According to r2SCAN, GaInPdZn (Cm) has a ħω_p (intraband, unscreened) of 6.66 eV, a lowest bare plasma energy over all polarisations of 6.37 eV, a lowest plasmon frequency of 12.72 eV, a plasmonic figure of merit −ε′/ε″ at 633 nm of 0.48, a solar absorptivity of the opaque material of 31 % and a VLT (10 nm film) of 18 %.
According to r2SCAN, IrMgSn3 (C2/m) has an electric field gradient Vzz at Mg of 2.72 ×10²¹ V/m², a (Vxx − Vyy)/Vzz at the Mg site of 0.73, a Mg quadrupolar coupling constant CQ (absolute value) of 13.1 MHz and a position of the highest-frequency peak in the magnesium NQR spectrum of 3.61 MHz.
According to r2SCAN, GaGe2Sc (I4/mmm) has an electric field gradient Vzz at Sc of -0.96 ×10²¹ V/m², a (Vxx − Vyy)/Vzz at the Sc site of 0.00, a Sc quadrupolar coupling constant CQ (absolute value) of 5.13 MHz, a position of the highest-frequency peak in the scandium NQR spectrum of 1.10 MHz, an electric field gradient Vzz at Ga of 8.12 ×10²¹ V/m² and a (Vxx − Vyy)/Vzz at the Ga site of 0.00.
According to r2SCAN+rVV10, AgIn5Te8 (P-42m) (at a temperature of 600 K) has a 50% quantile of the κL-weighted phonon frequency distribution of 23 cm^-1 and a 90% quantile of the κL-weighted phonon frequency distribution of 51 cm^-1.
At the r2SCAN level, HfO4Sn (Cmmm) shows a rigidity modulus of 104 GPa and an elastic modulus (E) of 268 GPa.
At the r2SCAN level, Cs2S4SnTh (P2/m) shows a heat of formation of -1.58 eV per atom.
In the lab, undoped GeP2Zn (chalcopyrite, I-42d) shows a band gap of 2.2 eV (0 K, direct). At the HSE06 level, the Nb(Ge) defect in chalcopyrite GeP2Zn (1 out of 8) (remark: doubtful) shows a computed largest spacing between adjacent energy levels near the Fermi level of 0.871 eV.
At the r2SCAN+U+rVV10 level, HfVI6 (P-31m) shows a bulk/shear modulus ratio of 1.59, a vl of 2.07 km/s, a shear-wave speed cs of 1.21 km/s, an average acoustic velocity of 1.35 km/s, a TD of 120 K and a minimum phonon thermal conductivity of 0.22 W/m-K.
At the r2SCAN level, a Ce5Tl3(110) slab (I4/mcm) (a half-occupied layer of Ce2Tl2 termination above 2 Ce) shows a shift of the outer Ce atoms toward the vacuum, relative to the slab midplane of -1.44 angstrom and a shift of the outer Tl atoms toward the vacuum, relative to the slab midplane of -0.36 angstrom.
At the HSE06 level, ordered NbSe1.5S1.5 (P-1) shows a computed smallest direct gap of 0.91 eV and a computed E_gap with SO coupling of 0.72 eV.
At the r2SCAN level, the Rh2Si/InP(001) interface shows an interfacial energy γ of 0.66 J m⁻².
Measurements on AlLaO3 (R-3c) find a thermal conductivity of 11.5 W/(m K) (295 K, dc heated bar). At the r2SCAN level, rhombohedral AlLaO3 (R-3c) shows a lowest zone-centre optic mode frequency (negative when imaginary) of 29.56 cm^-1, a directionally averaged lattice thermal conductivity κL at 300 K of 10.58 W/m-K, a lattice thermal conductivity perpendicular to the c axis at 300 K of 9.873 W/m-K, a lattice thermal conductivity parallel to c (300 K) of 11.98 W/m-K and an isotropic average of the lattice thermal conductivity tensor at 300 K in the absence of isotopic disorder of 10.59 W/m-K.
At the r2SCAN level, CuGaMnS4 (P4122) shows a V/N of 17.3 Å3/atom.
At the r2SCAN level, O12SnV4 (P-1) shows a bulk modulus B of 43 GPa.
At the r2SCAN level, Cs2S2O3·H2O (C2/m) shows an elastic constant C11 of 37.3 GPa, an elastic constant C12 of 18.0 GPa, an elastic constant C13 of 7.9 GPa, an elastic constant C22 of 44.5 GPa, an elastic constant C23 of 10.7 GPa and an elastic constant C33 of 33.9 GPa.
According to r2SCAN+rVV10, Cs3InO3 (P21/c) (at a temperature of 300 K) has a lattice heat conductivity of 0.73 W/m-K, a phonon thermal conductivity of the isotopically pure crystal of 0.73 W/m-K, a lattice thermal conductivity at a crystallite size of 100 nm of 0.65 W/m-K, a phonon thermal diffusivity of 0.48 mm²/s, a CV of 1.53 MJ/(m³ K) and a heat-capacity-weighted anharmonic phonon linewidth as a percentage of frequency of 5.8.